DFT results

[DFT-r2SCAN] Mo3Mn3Ir3SiGe2 (Imm2) (remark: doubtful): energy of formation = -0.3 eV/atom
[DFT-PBEsol] In₆GaP₇ (R3, No. 146): energy of formation = -0.2 eV/atom
[DFT-r2SCAN] ScFeZn (Imma): energy of formation = -0.2 eV/atom
[PET-OMat-S (machine-learned potential)] LaNi₄Ge (Cmmm, No. 65): energy of formation = -0.5 eV/atom
[DFT-PBEsol] CuNb3O8 (C2/c): energy of formation = -2.4 eV/atom
[r2SCANh] Zn₁₂WMo₁₁O₄₈ (C2, No. 5): energy of formation = -2.0 eV/atom
[DFT-HSE06] Pt₂GaAsS₂ (P2₁, No. 4): energy of formation = -0.6 eV/atom
[r2SCAN+rVV10] Pb₀.₆₃₆Mg₀.₃₆₄S (Fm3̄m, No. 225), randomly substituted solid solution: energy of formation = -1.0 eV/atom
[DFT-PBEsol] In₆P₂As₃Sb (P3m1, No. 156): energy of formation = -0.1 eV/atom
[DFT-r2SCAN] Ca₄PuZr₃N₈ (R3̄m, No. 166): energy of formation = -1.7 eV/atom
[DFT-r2SCAN] HfNb5AlSn (Pmm2): energy of formation = -0.2 eV/atom
[MS1] RuNi₂Al₃ (P4/mmm, No. 123): energy of formation = -0.7 eV/atom
[DFT-r2SCAN] SrLaAg₂Si₂ (Pmma, No. 51): energy of formation = -0.5 eV/atom
[r2SCAN+rVV10] S (P3121): energy of formation = 0.0 eV/atom; vs expt.: S (monoclinic, P21/c): formation enthalpy = 0.3 kJ/mol (298 K, calorimetry)
[DFT-r2SCAN] NaMgSn (Imm2, No. 44): energy of formation = -0.2 eV/atom
[DFT (LDA)] Cs2KMnF6 (Fm-3m): energy of formation = -2.9 eV/atom
[DFT-r2SCAN] TiIr₃Al₂ (P4/mmm, No. 123): energy of formation = -1.0 eV/atom
[DFT-PBEsol] BaNbB₄ (P6/mmm, No. 191): energy of formation = -0.4 eV/atom
[DFT-r2SCAN] Sc0.233Y0.767Se (Fm-3m), random alloy: energy of formation = -1.9 eV/atom
[DFT-PBEsol] Na₂Al₂OSe₃ (C2, No. 5): energy of formation = -1.4 eV/atom
[DFT-r2SCAN] Sr3Au3Sn (C2/m): energy of formation = -0.8 eV/atom
[r2SCAN+rVV10] K₅AuPoO₂ (P4/mmm, No. 123): energy of formation = -1.2 eV/atom
[DFT-r2SCAN] Sr₆ZnAl (Cmmm, No. 65): energy of formation = -0.1 eV/atom
[r2SCAN+rVV10] Na₃PaNp₂Te₆ (C2/m, No. 12): energy of formation = -1.2 eV/atom
[DFT-r2SCAN] Y₂AsBr₂ (P3̄m1, No. 164): energy of formation = -2.0 eV/atom
[DFT-r2SCAN] PmCu₂BS₄ (I4̄2m, No. 121): energy of formation = -1.0 eV/atom
[vdW-DF3-opt2] PtPdSi (P4/nmm, No. 129) (remark: doubtful: it includes the strain energy of another functional's geometry): energy of formation = -0.6 eV/atom
[r2SCAN+rVV10] RbUCl6 (R-3): energy of formation = -2.2 eV/atom
[DFT-r2SCAN] Heusler Ni₂MnIn: energy of formation = -0.2 eV/atom; vs expt.: formation enthalpy = -98 kJ/mol (by direct reaction calorimetry)
[DFT-r2SCAN] FeSO₄ (Pnma, No. 62): energy of formation = -1.5 eV/atom; vs expt.: FeSO4 (phase not stated): formation enthalpy = -928.4 kJ/mol (298 K)
[DFT-r2SCAN] MoPd₂Au (R3̄m, No. 166): energy of formation = 0.0 eV/atom
[DFT-r2SCAN] Ni3Pt2 (Fdd2): energy of formation = 0.0 eV/atom